Simulation summary

Sr2RhPt3Bi4 in P-4m2 was studied in r2SCAN+rVV10, where its ωp equals 3.93 eV, its rms band velocity at the Fermi level equals 5.12 ×10⁵ m/s, its ρλ equals 17.5 ×10⁻¹⁶ Ω m², its minimum plasma energy ħω_p equals 2.30 eV, its Drude plasma energy (maximum over directions) equals 4.53 eV and its ρλ product along the best axis equals 13.0 ×10⁻¹⁶ Ω m². CaOF in C2/m (+3.6% biaxial strain in the (001) plane, other dimensions held) was studied in mBEEF, where its electron effective mass m* equals 1.26 m_e. Within r2SCAN, B20 CoSi in P213 is found to have a G of 132 GPa, a Young's modulus E of 337 GPa, a ν of 0.27, a theoretical density of 6.86 g/cm³, a B of 247 GPa and a universal elastic anisotropy (AU) of 0.00. In the lab, it shows a density of 6.506 g/cm³ (FeSi type) and a bulk modulus of 207 GPa. Zr6Ni2N in C2/m was studied in r2SCAN, where its nickel electric field gradient (Vzz) equals 5.93 ×10²¹ V/m², its Ni-site field-gradient asymmetry parameter equals 0.69, its Ni quadrupolar coupling magnitude equals 23.2 MHz, its max. NQR freq. (Ni) equals 12.5 MHz, its nitrogen electric field gradient (Vzz) equals 0.37 ×10²¹ V/m² and its N-site field-gradient asymmetry parameter equals 0.78. Within r2SCAN shifted to the HSE06 gap, chalcopyrite Ga0.5Al0.5N is found to have a refractive index n (λ → ∞) of 2.11, an electronic dielectric constant of 4.47, a refractive index at 589 nm of 2.16, a long-wavelength refractive-index anisotropy of 0.007, a Δn(589 nm) of 0.008 and an Abbe number Vd of 34. Measurements on Ga0.5Al0.5N (alloy, P63mc) find an electronic permittivity of 4.4 (film, in the basal plane, infrared ellipsometry). CaTiPt2Ga2 in P-3m1 was studied in r2SCAN, where its number of electrons in occupied 4p states per Ga atom equals 2.6 and its barycentre of the filled part of the Ga 4p band referenced to the Fermi energy equals -2.88 eV. ZrCuIn in P6_3mc (on the lattice of ZrAuIn) was studied in SevenNet-l3i5 (machine-learned potential) (remark: without LO-TO splitting), where its highest optical phonon frequency at Γ equals 160 cm^-1. glassy Ge24Sb38Se38 was studied in r2SCAN+rVV10 (remark: a learned potential made the glass; this method failed its lab check; its conductivities tend to be low), where its thermal conductivity at 100 K from Allen-Feldman theory equals 0.148 W/mK, its thermal conductivity at 150 K from Allen-Feldman theory equals 0.156 W/mK, its thermal conductivity at 200 K from Allen-Feldman theory equals 0.159 W/mK, its thermal conductivity at 250 K from Allen-Feldman theory equals 0.160 W/mK, its thermal conductivity at 400 K from Allen-Feldman theory equals 0.162 W/mK and its thermal conductivity at 500 K from Allen-Feldman theory equals 0.162 W/mK. CsDyCdTe3(011) surface in Cmcm (outermost layer Cd, subsurface Te) was studied in r2SCAN+rVV10, where its displacement of surface cadmium atoms away from the middle of the slab equals -0.30 Å. Within r2SCAN+rVV10, Li4MgAl in Immm is found to have a G of 22 GPa and a Young's modulus E of 52 GPa. GaAs/GaP, pseudomorphic on AlP(001) was studied in HSE06 + spin-orbit coupling, where its ΔEc (GaP relative to GaAs) equals 0.00148 eV, its ΔEv (GaAs relative to GaP) equals 0.678 eV, its calculated Eg(GaAs) equals 1.47 eV and its calculated Eg(GaP) equals 2.15 eV. Within r2SCAN+rVV10, C19H14NP in P-1 is found to have an electron density-of-states effective mass of 8.0 m_e, an effective DOS Nc (T = 300 K) of 5.7e+20 cm⁻³, an energy separation between the two lowest conduction bands of 0.09 eV, an effective mass of holes of 17 m_e, an effective hole mass for density of states calculations of 9.2 m_e and an effective valence band density of states (300 K) of 7.1e+20 cm⁻³.